Computed values

NbTaN2 (space group P-3m1) by r²SCAN -> density of states within about 0.2 eV of the Fermi energy 0.268 states/eV per atom, mean Fermi velocity ⟨v_F⟩ 4.439 10⁵ m/s, isotropically averaged Drude plasma energy 4.517 eV, unscreened plasma energy in the basal plane 4.713 eV, c-axis Drude plasma frequency 4.098 eV, ρ × λ (directional average) 16.54 10⁻¹⁶ Ω m²
Ta3Ru2Al (space group #123) by LDA -> density of states within about 0.2 eV of the Fermi energy 0.701 states/eV per atom
NiMg (space group #221), (110) slab, t_film = 12.8 Å by r²SCAN+rVV10 -> density of states within about 0.2 eV of the Fermi energy 0.511 states/eV per atom
Mo3Si (space group #223), in the V3Si lattice by GGA-PBEsol -> density of states within about 0.2 eV of the Fermi energy 0.428 states/eV per atom
delta-AuSn, (11-20) biaxial strain, ε = +3% by RPBE -> density of states within about 0.2 eV of the Fermi energy 0.335 states/eV per atom, mean Fermi velocity ⟨v_F⟩ 11.25 10⁵ m/s
LaAl2As2 (space group P-3m1) by GGA-PBE -> density of states within about 0.2 eV of the Fermi energy 0.606 states/eV per atom
CaSn2Sb2 (space group #164) by GGA-PBEsol -> density of states within about 0.2 eV of the Fermi energy 0.569 states/eV per atom, stiffness matrix element C11 59.82 GPa, stiffness matrix element C12 63.51 GPa, stiffness matrix element C13 14.88 GPa, stiffness matrix element C33 68.49 GPa, stiffness matrix element C44 12.42 GPa
WSiC2 (space group P-4m2) by LDA -> density of states within about 0.2 eV of the Fermi energy 0.679 states/eV per atom, mean Fermi velocity ⟨v_F⟩ 3.979 10⁵ m/s
TiNi (space group #63), in the ZrNi lattice by GGA-PBEsol -> density of states within about 0.2 eV of the Fermi energy 0.967 states/eV per atom, mean Fermi velocity ⟨v_F⟩ 2.114 10⁵ m/s, isotropically averaged Drude plasma energy 2.974 eV, ρ × λ (directional average) 14.56 10⁻¹⁶ Ω m²
hcp Tl by GGA-PBEsol -> density of states within about 0.2 eV of the Fermi energy 0.423 states/eV per atom, mean Fermi velocity ⟨v_F⟩ 11.37 10⁵ m/s, shear modulus (VRH average) 6.39 GPa, Hill-averaged Young's modulus 18.09 GPa, stiffness matrix element C11 39.05 GPa, stiffness matrix element C12 33.62 GPa; vs measured: shear modulus 5.3 GPa (single crystal, Hill average of measured single-crystal constants), Young's modulus 8 GPa (298 K), C11 40.8 GPa (single crystal, 300 K, ultrasonic pulse-echo), C12 35.4 GPa (alpha, hcp, single crystal, 295 K, adiabatic)
rock-salt ScSe (space group Fm-3m) by r²SCAN -> density of states within about 0.2 eV of the Fermi energy 0.605 states/eV per atom, mean Fermi velocity ⟨v_F⟩ 6.627 10⁵ m/s, isotropically averaged Drude plasma energy 5.981 eV, ρ × λ (directional average) 9.699 10⁻¹⁶ Ω m²
Ni2B (space group #140) by r²SCAN+rVV10 -> density of states within about 0.2 eV of the Fermi energy 0.575 states/eV per atom, isotropically averaged Drude plasma energy 5.048 eV, unscreened plasma energy in the basal plane 4.657 eV, c-axis Drude plasma frequency 5.750 eV, ρ × λ (directional average) 7.830 10⁻¹⁶ Ω m², basal-plane ρλ 9.399 10⁻¹⁶ Ω m²